Simulation summary

At the r²SCAN+rVV10 level, LuOCl [Pmmn] shows a cell volume per atom of 20.6 Å³/atom.
According to at 0 K, r²SCAN, Li2TiTeO6 [Pnn2] has a largest linear electro-optic coefficient at constant strain of 6.24 pm/V, a largest product of refractive index cubed and clamped Pockels coefficient of 59.9 pm/V and a n³r^S/ε in the optimum orientation (ε ∥ applied field) of 2.77 pm/V.
At the r²SCAN level, ThRh6SbAs3 [P-6m2, No. 187] shows a density of 10.88 g cm⁻³, an energy relative to the most stable decomposition products of 43 meV per atom, a cohesive energy (E_coh) of 5.22 eV/atom and a N(EF) of 0.51 per eV per atom.
According to r²SCAN+rVV10, Pb(N3)Br [Pnma, No. 62] has a density of 5.93 g cm⁻³, an energy relative to the most stable decomposition products of 277 meV per atom and a cohesive energy (E_coh) of 3.86 eV/atom.
At the LDA level, 2H-CuInO2 [P63/mmc] shows a cell volume per atom of 13.3 Å³/atom. When CuInO2 (R-3m) is measured, the volume is 13.60 Å³/atom (diffraction).
According to PBEsol, CsAu [Pm-3m, No. 221] has a VRH shear modulus G of 8.24 GPa, a Hill Young's modulus EH of 20.93 GPa, an elastic tensor component C11 of 22.34 GPa, an elastic tensor component C12 of 11.66 GPa and an elastic tensor component C44 of 11.01 GPa.
At the PBEsol level, ordered In0.5Al0.5N [R3m, No. 160] (under biaxial strain of +3% in the (0001) plane) shows a unit-cell edge length a of 3.400 angstrom, a c of 16.16 angstrom, a density of 5.229 g cm⁻³, a mean nearest-neighbour (NN) spacing of 1.973 angstrom, a minimum first-shell coordination distance d_min of N of 1.869 angstrom and a longest N bond length in the first coordination shell of 2.184 angstrom.
At the r²SCAN+rVV10, for the best-conducting or the mean polarisation level, Th5IrTe4 [C2/m, No. 12] (remark: above a zero of ε1 at 2.04 eV that is too damped to count) shows a lowest plasmon energy for the most conductive or the average polarisation of 15.93 eV.